formula	space group	system	functional	remark	result	observed
CoAl2SO8	No. 65	-	HSE	-	maximum atom-resolved spin moment 0.899 μ_B	-
Li4IrO4	No. 87	-	r²SCAN	not the ground state	maximum atom-resolved spin moment 1.470 μ_B	-
VWO5	No. 85	-	HISS	-	maximum atom-resolved spin moment 0.788 μ_B	-
C14H10Br4FeS9	No. 2	at 4 GPa	r2SCAN+D3(BJ)	-	maximum atom-resolved spin moment 3.787 μ_B	-
Mg2MnCl6	No. 12	FM	GGA-PBEsol	-	maximum atom-resolved spin moment 4.322 μ_B	-
Rb2LiCrI6	P-3m1	-	AM05	-	maximum atom-resolved spin moment 2.994 μ_B	-
NiMoO4	No. 63	+−+− spin arrangement	HSE	-	maximum atom-resolved spin moment 1.707 μ_B; energy measured from the state obtained with initially parallel spins -6.500 meV per Ni atom	NiMoO4 (C2/m): ordered moment 1.45 μB (for Ni, 1.5 K, neutron powder diffraction)
BaNiC2O6	No. 166	-	HISS	not the ground state	maximum atom-resolved spin moment 1.810 μ_B	-